Calculated properties

Within r2SCAN meta-GGA, Cu7Ag [P-6m2, No. 187] ((10-10) biaxial strain, ε = +0.75%) is found to have a theoretical electronic band gap of 0.0 eV.

Within HSEsol, Ag2Cu3 [R-3m, No. 166] is found to have a theoretical electronic band gap of 0.0 eV.

chalcopyrite CuBS2 was studied in DD-RSH-CAM with spin-orbit coupling, where its theoretical electronic band gap equals 3.1 eV. As measured, it has an optical gap of 3.61 eV (at an unstated temperature, by diffuse reflectance, on a powder).

Within r2SCAN meta-GGA, Pd4Au2Al [P1] is found to have a theoretical electronic band gap of 0.0 eV.

CaCoZnP [P4/nmm] was studied in HSE06 hybrid DFT, where its theoretical electronic band gap equals 0.0 eV.

Within HSE06 hybrid DFT, MgTi2O2(PO4)2 [P2_1/c, No. 14] is found to have a theoretical electronic band gap of 5.2 eV. Measurements on it find a band gap of 3.37 eV (powder, diffuse reflectance).

LaSc3Al8 [P3m1, No. 156] was studied in r2SCAN meta-GGA, where its theoretical electronic band gap equals 0.0 eV.

HgNiC4N4S4 [I-4, No. 82] was studied in HSE06 hybrid DFT, where its theoretical electronic band gap equals 3.1 eV.

Within DFT-LDA, Ag13In3 [Amm2, No. 38] (uniaxial strain ∥ [100]: +1%) is found to have a theoretical electronic band gap of 0.0 eV.

In2NpBr8 [C2/m, No. 12] was studied in HSE06 hybrid DFT, where its theoretical electronic band gap equals 2.3 eV.

Au5Al2 [C2/c, No. 15] (lattice fixed to that of Cd5Al2) was studied in SCAN, where its theoretical electronic band gap equals 0.0 eV. In the lab, unstrained Au5Al2 (orthorhombic) shows a band gap of 0 eV (metallic, no gap).

RbKMgH4 [I4mm, No. 107] (pressurized to 15 GPa) was studied in HSE06 hybrid DFT, where its theoretical electronic band gap equals 4.9 eV.

In4N3P [Cm] was studied in r2SCAN meta-GGA, where its theoretical electronic band gap equals 0.0 eV.

Sn2ZrSe6 [R-3, No. 148] was studied in r2SCAN+rVV10, where its theoretical electronic band gap equals 0.3 eV.

Fe3Pt2Ni5 [P4/mmm, No. 123] was studied in LDA+SOC, where its theoretical electronic band gap equals 0.0 eV.

Within r2SCAN+rVV10, NiZnP [F-43m, No. 216] is found to have a theoretical electronic band gap of 0.0 eV.

Within MN12-SX, Ba2ZnBi2 [Ibam, No. 72] is found to have a theoretical electronic band gap of 0.7 eV.

Within HSE06 hybrid DFT, CsNa5Se3 [Cmcm, No. 63] is found to have a theoretical electronic band gap of 2.9 eV.

Within HSE06 hybrid DFT, Al9Si2O16(BO3) [Cm, No. 8] is found to have a theoretical electronic band gap of 6.8 eV.

Within HSE06+D3, SiTe [Pnma, No. 62] is found to have a theoretical electronic band gap of 0.3 eV. Measurements on SiTe (amorphous) find an optical gap of 1.24 eV (mobility edge to mobility edge transition, pump-probe reflectivity).

Within GW (G₀W₀@PBE), ZnIn2TiO6 [R3, No. 146] is found to have a theoretical electronic band gap of 3.6 eV.

Within rVV10, Sn3Ge2Te10 [P-3m1] is found to have a theoretical electronic band gap of 0.0 eV.

Within r2SCAN+SOC, ordered ScTe0.5Se1.5 [P1, No. 1] is found to have a theoretical electronic band gap of 0.2 eV.

TiS2 [P6_3mc, No. 186] ((0001) biaxial strain, ε = +2.4%) was studied in HSE12, where its theoretical electronic band gap equals 1.2 eV. In experiments on unstrained TiS2 (C6 (CdI2 type), P-3m1), the optical gap is 0.7 eV (298 K, near-stoichiometric, slightly Ti-rich).

Mo3Se4 [R-3m, No. 166] (lattice fixed to that of Bi3Se4) was studied in rVV10, where its theoretical electronic band gap equals 0.0 eV. In the lab, unstrained Mo3Se4 (Chevrel phase, R-3) shows a band gap of 0 eV (a metal, no gap).

Within r2SCAN meta-GGA, TiVSb [Pmmn, No. 59] is found to have a theoretical electronic band gap of 0.0 eV.

Sr3V2O8 [Cmce, No. 64] was studied in HSE06 hybrid DFT, where its theoretical electronic band gap equals 5.2 eV. Experimentally, Sr3V2O8 (R-3m) has a band gap of 3.75 eV (powder, UV-vis diffuse reflectance).

Within HSE06 hybrid DFT, Ca2GeSe3 [P-3m1, No. 164] (lattice fixed to that of Ca2SnSe3) is found to have a theoretical electronic band gap of 2.2 eV.

Within HSE06 hybrid DFT, ZrTi2O6 [Cm] is found to have a theoretical electronic band gap of 4.7 eV.

Within HSE06 hybrid DFT, Ba3Hf2O5S2 [I4/mmm, No. 139] is found to have a theoretical electronic band gap of 3.8 eV.

Ru4Ag2CuNi5 [Cm, No. 8] was studied in HSE06 hybrid DFT, where its theoretical electronic band gap equals 0.0 eV.

ordered MoS1.5Te0.25Se0.25 [Pm, No. 6] was studied in HSE06+D3(BJ), where its theoretical electronic band gap equals 0.9 eV.